| formula | space group | functional | bulk modulus [GPa] | experimental value |
|---|---|---|---|---|
| YScTl2S4 | P2/m | GGA-PBEsol | 54 | - |
| CsSb2S4 | #2 | r2SCAN+rVV10 | 22 | - |
| La3Al2I4 | #11 | r²SCAN | 15 | - |
| SrMg2As2 | #164 | r2SCAN+rVV10 | 54 | - |
| Hg2ZnSSe2 | #156 | Stillinger-Weber (force field) | 64 | - |
| C12H24CdN10O10 | #2 | r2SCAN+rVV10 | 20 | - |
| HfNbCGa | #186 | MACE-MPA-0 (machine-learned potential) | 149 | - |
| copper(I) telluride | #12 | r2SCAN+rVV10 | 41 | - |
| Ag2Cr2RhS6 | C2/m | r²SCAN | 58 | - |
| NaHgI3 | #12 | GGA-PBEsol | 12 | - |
| FePdCu | #12 | r²SCAN | 172 | - |
| B2 TaMo | - | r²SCAN | 242 | - |
| Pd3PtAu2 | #123 | r²SCAN | 186 | - |
| InGa4Al2N7 | #160 | SevenNet-0 (machine-learned potential) | 178 | - |
| SrCu2GaS4 | #121 | r²SCAN | 67 | - |
| Sr3GaN3 | #176 | r²SCAN | 67 | - |
| zinc silicate-II | - | r²SCAN | 149 | - |
| SrMoSiO5 | #15 | r2SCAN+U | 131 | - |
| HfSnS3Se | #6 | rVV10 | 35 | - |
| PtRhTe4 | P2/m | r2SCAN+rVV10 | 60 | - |
| Ti4Pt2CN2 | #164 | r²SCAN | 237 | - |
| La2RhAu3Al4 | #115 | r²SCAN | 106 | - |
| Pb2SrS3 | #164 | PET-OMAD-S (machine-learned potential) | 53 | - |
| Mn2SiO4 | Pnma | RPBE, Reuss's bound, as under hydrostatic pressure | 37 | bulk modulus = 128.8 GPa (ultrasonic resonance) |